Simulation summary

r²SCAN+rVV10 gives cubic RuSSe (P2₁3, #198) a theoretical energy gap of 0.61 eV.
r2SCAN gives cassiterite (O₂Sn) (-0.8% (001) biaxial strain) an atomic volume of 12.0 Å^3/atom. In experiments on unstrained O2Sn (P42/mnm), the volume is 11.92 Å³/atom (diffraction).
r2SCAN predicts that tetragonal Sn (I4₁/a, #88) has an enthalpy of formation of 0.10 eV atom⁻¹. Experiment gives Sn (gray, Fd-3m) a formation enthalpy of -0.5 kcal/mol (298 K).
r²SCAN predicts that GaP, doped with 10^19.45 cm⁻³ Zn, grown at 950 °C with anion share 0.5 and 10^0 bar of hydrogen, annealed at 550 °C has a log₁₀(p/cm⁻³) of 19.45, an acceptor ionization energy EA of 0.0431 eV and a dopant chemical potential relative to saturation of -0.415 eV.
r²SCAN, for one domain at 0 K predicts that orthorhombic BeO₃Ti (Amm2, #38) has an abs(d33) of 0.7 pC/N.
r2SCAN gives rhombohedral BaKNbO₆Ti (R3m, #160) an atomic volume of 13.0 Å^3/atom.
PBEsol predicts that trigonal Al₂InN₃ (P3m1, #156) (-3% (0001) biaxial strain) has an atomic volume of 11.5 Å^3/atom.
r²SCAN+rVV10 gives Ga2TeSe2 (I41md) an atomic volume of 28.3 Å^3/atom. Experiment gives it a volume of 28.26 Å³/atom (diffraction).
r2SCAN gives defect chalcopyrite Al₂CdTe₄ a theoretical density of 4.86 g/cc, a signed distance to the hull of all other phases (positive above) of -22 meV per atom and a cohesive energy of the solid of 3.06 eV atom⁻¹. Experiment gives it a density of 5.1 g/cm³ (defect chalcopyrite (uncertain)).
PBE gives GaTa4Te4Se4 (F-43m) a magnetization M of 0.00 μB/atom.
r²SCAN+rVV10 gives tetragonal As₂AuMn₂Na (I4mm, #107) a magnetization M of 0.00 μB/atom.
PBEsol predicts that zinc-blende ZnSe (F-43m) (-0.8% uniaxial strain along [001]) has a longitudinal acoustic velocity (polycrystalline average) of 4.412 km/s, a S-wave velocity of the polycrystalline material of 2.309 km/s and a Debye temperature from elastic constants of 273.4 K. Experimentally, unstrained ZnSe (F-43m) has a longitudinal speed of sound of 4.27 km/s (298 K), a transverse speed of sound of 2.46 km/s and a Debye temperature of 270 K (calorimetric, T to 0 limit, from fit to heat capacity data).
r²SCAN+rVV10 predicts that KMgAs (P63/mmc) has a K0 of 29 GPa.
revPBE predicts that trigonal CNNbTi (P3m1, #156) (same cell size and shape as NbMoCN) has a density of electronic states g(E) within roughly 0.2 eV on either side of the Fermi level of 0.614 states/eV per atom and an average electron speed at the Fermi level of 3.004 10⁵ m/s.
r2SCAN predicts that Nb3B2 (P4/mbm) has an enthalpy of formation of -0.71 eV atom⁻¹.
r2SCAN predicts that rhombohedral CNNaO (R3m, #160) (+2% (0001) biaxial strain) has a CBM effective mass of 0.64 mₑ.